Simulation summary

| crystal | symmetry | system | measured | functional | remark | result |
|---|---|---|---|---|---|---|
| rock-salt EuTe | - | - | ordered moment 6.94 μB (NaCl type, for Eu, extrapolated to 0 K) | GGA-PBE | - | site magnetic moment (max.) 6.85 Bohr magnetons; volume magnetization μ_0M 1.17 T; absolute DOS spin polarization at E_F 92 %; FM stabilisation energy against the most favourable competing order 17 meV per magnetic atom |
| defect chalcopyrite HgIn₂Se₄ | - | - | volume 28.00 Å³/atom (diffraction) | r²SCAN | - | volume per atom 29.4 Å³/atom |
| La₂Zr₂O₇ pyrochlore | - | - | - | r²SCAN | - | magnetic moment per atom 0.00 μB/atom |
| GeSi₃ | P3m1 | -0.8% biaxial strain in the (0001) plane | - | AM05 | - | calculated electronic band gap 0.32 eV |
| SrAu₂(SO₄)₄ | C2/c | - | - | HSE | - | calculated direct gap E_g^dir 3.58 eV |
| KYS₂ | R3̄m | -1.5% biaxial strain in the (0001) plane | - | GGA-PBEsol | - | VRH shear modulus G 31.29 GPa; aggregate Young's modulus Y (VRH) 78.00 GPa; C11 103.1 GPa; C12 29.60 GPa; C13 28.33 GPa |
| wurtzite GaAs | P6₃mc | -1% biaxial strain in the (10-10) plane | - | GGA-PBEsol | - | ΔE vs. the undeformed cell 2.172 meV per atom; average in-plane normal stress (+ tensile, − compressive) -1.562 GPa |
| ScY2AlN4 | Cmmm | - | - | vdW-DF-cx | - | lowest zone-centre optic mode frequency (negative when imaginary) -206.2 cm⁻¹ |
| wolframite InTaO₄ | - | - | - | HSEsol | - | calculated electronic band gap 5.19 eV |
| 2% compressively strained Cl/Ge₅/NC with an areal hole concentration of 2.5e13 cm⁻² | - | - | - | VASP (PBE, rigid bands) | - | Stark shift of the band gap -8 meV; applied gate bias -2.97 V; capacitance equivalent thickness 1.63 nm |
| LaSi₂ | P6/mmm | - | - | phonons alone in r2SCAN, at 300 K | - | electron mean free path λ at 300 K (r2SCAN) 3.2 nm |
| C40 CrSi₂ | - | - | highest zone-centre phonon 456 cm⁻¹ (single crystal, 295 K, circularly polarised Raman) | GGA-PBEsol | without LO-TO splitting | highest Γ-point phonon frequency 483 cm⁻¹ |